DFT results

Task: estimate the r2SCAN + spin-orbit coupling result for electron carriers in Sr3ZnNb2O9 (P-3m1, trigonal).
Answer: Seebeck coefficient at 600 K (doping 1e+18 per cm³) -650 μV/K, Seebeck coefficient at 600 K (doping 1e+19 per cm³) -454 μV/K, Seebeck coefficient at 600 K (doping 1e+20 per cm³) -275 μV/K and Seebeck coefficient at 600 K (doping 1e+21 per cm³) -151 μV/K

Task: estimate the r2SCAN+SOC result for AgAuIn4 (P-6m2, hexagonal) ((1,1) superlattice).
Answer: density of states within about 0.4 eV of the Fermi level 0.342 states/eV per atom

Q: What does r2SCAN+rVV10 give for GaBr2F (Pnna, orthorhombic)?
A: The electron density of states mass is 0.50 m_e, the effective density of conduction states at 300 K is 8.8e+18 per cm³, the distance to the next conduction band is 0.22 eV, the hole mass is 2.6 m_e, the hole density of states mass is 3.0 m_e and the effective density of valence states at 300 K is 1.3e+20 per cm³.

Q: What does r2SCAN+rVV10 give for SrGa2Se2S2 (Cccm, orthorhombic)?
A: The electron effective mass is 0.44 electron masses.

Task: estimate the r²SCAN result for CaZn4Ge3 (P4/mmm, tetragonal).
Answer: mean Bader charge (Ca) 1.43 e, mean Bader charge (Zn) 0.24 e and mean Bader charge (Ge) -0.80 e

Task: estimate the r²SCAN result for LaAu (Pnma).
Answer: formation energy -0.90 eV per atom

As measured, Ni3(PO4)2·8H2O (C2/m) has a volume of 7.99 Å³/atom (298 K, diffraction).
Task: estimate the r2SCAN+U+rVV10 result for vivianite-type Ni3(PO4)2·8H2O.
Answer: volume 7.7 Å³ per atom

Task: estimate the r²SCAN result for TaFe5Al4 (P4/mmm).
Answer: magnetic moment 0.00 μB per atom

Q: What does r²SCAN give for SrRuIrGa2 (I-4m2, tetragonal)?
A: The mean Bader charge (Sr) is 1.41 e, the mean Bader charge (Ru) is -0.53 e, the mean Bader charge (Ir) is -1.09 e and the mean Bader charge (Ga) is 0.10 e.

Q: What does r2SCAN + spin-orbit coupling give for Ag3SbS4 (I-42m, tetragonal) (remark: The undoped crystal's own electrons and holes change the coefficient by 10 μV/K or more up to 10¹⁹ per cm³ at 600 K and up to 10¹⁹ at 900 K, and the second set's often at heavier doping and lower temperature too. Those values, of which some even have their sign reversed, hang on the gap, and on giving electrons and holes the same relaxation time. r2SCAN usually makes a gap too narrow. HSE06 gives these bands a gap of 1.16 eV)?
A: The undoped conductivity over relaxation time (300 K) is 0.00021 ×10¹⁸ per Ω m s, the undoped conductivity over relaxation time (600 K) is 0.064 ×10¹⁸ per Ω m s and the undoped conductivity over relaxation time (900 K) is 0.52 ×10¹⁸ per Ω m s.

In experiments on BaTa2O6 (phase not stated), the static permittivity is 22 (film).
Q: What does r2SCAN+D3(BJ)-ATM give for BaTa2O6 (C2/m)?
A: The static dielectric constant is 13.4.

Task: estimate the r2SCAN + spin-orbit coupling result for VMnP (Pnma).
Answer: orbital moments (spins along b, V) -0.001 μB and orbital moments (spins along c, V) 0.004 μB

Q: What does HSE06 give for CmCl3 (P63/m, hexagonal)?
A: The electronic permittivity is 3.64, the refractive index is 1.91, the birefringence is 0.090, the reflectance below the gap is 0.097 and the electronic polarisability is 11.3 Å³ per formula unit.

Task: estimate the r²SCAN result for Y2Ni4SnGe3 (P-4m2, tetragonal) (remark: metallic, and in good metals electrons carry most of the heat).
Answer: bulk over shear modulus 2.61, longitudinal sound speed 5.06 km/s, transverse sound speed 2.55 km/s, mean sound speed 2.86 km/s, Debye temperature 334 K and minimum lattice thermal conductivity 0.87 W/(m K)

Task: estimate the r²SCAN result for Mn2FeAs (F-43m).
Answer: formation energy -0.02 eV per atom

Task: estimate the LDA result for NaInSe2 (P-3m1, trigonal) (biaxially strained by -2% in the (0001) plane).
Answer: energy relative to the unstrained cell 7.466 meV/atom and mean in-plane stress, positive in tension -2.536 GPa